First-principles data

* HgK$_{4}$P$_{2}$ [R-3m], (11-20) plane strained biaxially by +1%: HSE06@PBE calculated VBM–CBM gap 1.53 eV
* Au$_{2}$Mg$_{2}$Ba [I4/mmm], uniaxial strain ∥ [001]: +1.5%: HSE03 calculated VBM–CBM gap 0.00 eV
* Zn$_{3}$PdTi$_{4}$ [Pmma]: r2SCAN calculated VBM–CBM gap 0.00 eV
* InAsO$_{3}$ [Pnma]: r2SCAN calculated VBM–CBM gap 2.60 eV
* CuInC$_{2}$O$_{6}$ [R-3]: HSE06 calculated VBM–CBM gap 2.63 eV
* tungstenite (tungsten disulfide) [P6$_{3}$/mmc], (0001) plane strained biaxially by -2%: r2SCAN+D3(BJ) calculated VBM–CBM gap 1.19 eV; vs measured: unstrained WS2 (P63/mmc): band gap 1.4 eV (bulk, indirect)
* CuTi$_{2}$ZrO [I4/mcm]: HSE06 calculated VBM–CBM gap 0.00 eV
* Ba4In2Te2S5 [P4/mbm]: r2SCAN+rVV10 calculated VBM–CBM gap 2.39 eV
* Ga$_{2}$Sc$_{3}$Y$_{3}$N$_{8}$ [R3m]: BEEF-vdW calculated VBM–CBM gap 0.53 eV
* Y$_{2}$TeS [R3m]: HSE06 calculated VBM–CBM gap 0.00 eV
* C$_{13}$H$_{3}$BBr$_{6}$F$_{2}$N$_{2}$S [P-1]: HSE06 calculated VBM–CBM gap 1.89 eV
* VAlCl$_{4}$I$_{2}$ [C2/m]: HSE06 calculated VBM–CBM gap 2.32 eV
* SbAs [R3m], on the r2SCAN+rVV10 structure: HSE06 with spin-orbit coupling calculated VBM–CBM gap 0.00 eV; vs measured: band gap 0 eV (metallic, no gap)
* Zr2TaC3 [Immm]: HISS calculated VBM–CBM gap 0.00 eV
* ScHg₂AgSe₄ [I4̄2m]: GW (G0W0@HSE06) calculated VBM–CBM gap 1.70 eV
* Mg$_{5}$CaP$_{4}$ [P-3m1], (0001) plane strained biaxially by +1.6%: DD-r2SCANH calculated VBM–CBM gap 2.17 eV
* PaLi$_{4}$O$_{5}$ [I4/m]: HSE06 calculated VBM–CBM gap 0.00 eV
* CoEuCeH$_{6}$ [F-43m]: HSE06 calculated VBM–CBM gap 0.77 eV
* Cs3MnO4 [I-42m]: r2SCAN0 calculated VBM–CBM gap 4.74 eV
* CsNaAc2O4 [Cmcm]: HSE06 calculated VBM–CBM gap 4.31 eV
* ZrTe2 [I-42d]: M06-HF calculated VBM–CBM gap 5.65 eV
* C$_{36}$H$_{30}$N$_{4}$ [P-1]: r2SCAN+rVV10 calculated VBM–CBM gap 0.69 eV
* CrGa4Ge [I4/mcm]: r2SCAN calculated VBM–CBM gap 0.00 eV
* pyrochlore indium disilicate: r2SCAN calculated VBM–CBM gap 2.65 eV